First-principles data

With r²SCAN, we obtain for B2BeSe4 [I-4] a volume of 17 Å³/atom.
With r2SCAN+rVV10, we obtain for Cs3Pb2I2Br5 [I4/mmm] a volume of 44 Å³/atom.
Calculations on CuLi2Sb [F-43m] (-1% strain applied along the [111] axis) with PBEsol yield a volume of 15 Å³/atom.
With r²SCAN, we obtain for Ba2Pd2Si [Fdd2] a volume of 26 Å³/atom.
Calculations on W2TeCl5 [C2/m] with r2SCAN+rVV10 yield a volume of 26 Å³/atom.
Calculations on BaCu2S2 [I4/mmm] with r²SCAN yield a volume of 19 Å³/atom. Measurements on BaCu2S2 (Pnma) find a volume of 19.67 Å³/atom (diffraction).
Calculations on As3Cs2KZn3 [P-6m2] with r2SCAN+rVV10 yield a volume of 29 Å³/atom.
With r2SCAN+rVV10, we obtain for rhombohedral AgBiSe2 [R-3m] a volume of 24 Å³/atom. Experimentally, AgBiSe2 (R-3m) has a volume of 24.77 Å³/atom (diffraction).